r2SCAN run on Cs2SeF4Cl2 (I4/m) finished: volume = 29 A^3/atom
r2SCAN+U run on FeO8S2 (No. 146) finished: volume = 14 A^3/atom
HSE06+D3(BJ) run on Cl3In (No. 148), external pressure of 3 GPa finished: volume = 23 A^3/atom
r2SCAN run on Ni4Pd4Pt (I4/mmm) finished: volume = 13 A^3/atom
r2SCAN run on U16Zr16C31 (R3m), no spin finished: volume = 14 A^3/atom
PBEsol run on Sn5S2SeTe2 (C2/m) finished: volume = 27 A^3/atom
r2SCAN+U run on K2FeF5 (C2/m) finished: volume = 15 A^3/atom [experiment: volume 15.10 Å³/atom (296 K, diffraction)]
r2SCAN run on Y2Ga2Si (C2/m) finished: volume = 21 A^3/atom
r2SCAN+U run on Mn4O9P2 (No. 14) finished: volume = 12 A^3/atom
PBEsol run on O2SiV (No. 166) finished: volume = 10 A^3/atom
r2SCAN+U+rVV10 run on CsRb2MoCl6 (Pmmn) finished: volume = 36 A^3/atom
r2SCAN run on CSnV3 (No. 63) finished: volume = 14 A^3/atom
r2SCAN run on Co2IrTa2 (No. 127) finished: volume = 14 A^3/atom
r2SCAN-L run on BiSbSc2Ti2 (No. 107) finished: volume = 22 A^3/atom
r2SCAN run on CuHfO5V (No. 62) finished: volume = 13 A^3/atom
Stillinger-Weber (force field) run on Cd2HgS4Zn (No. 6) finished: volume = 24 A^3/atom
r2SCAN+rVV10 run on Br6LiNa5 (No. 12) finished: volume = 25 A^3/atom
r2SCAN+rVV10 run on CsKPtSe2 (Imm2) finished: volume = 29 A^3/atom
r2SCAN run on AuCaInY (No. 99) finished: volume = 25 A^3/atom
HSE06 run on AlGaNiPtZr8 (No. 75), 2/2 superlattice finished: volume = 20 A^3/atom
B3LYP run on AlGaN2 (No. 156) finished: volume = 11 A^3/atom
HSE06 run on Al3Pt2TiW2 (No. 99) finished: volume = 15 A^3/atom
PET-OMAD-S (machine-learned potential) run on Se4V2Zn (No. 12), (001) plane strained biaxially by +1% finished: volume = 18 A^3/atom
r2SCAN+rVV10 run on AgInTe2 (No. 33) finished: volume = 34 A^3/atom [experiment: AgInTe2 (I-42d): volume 33.02 Å³/atom (diffraction)]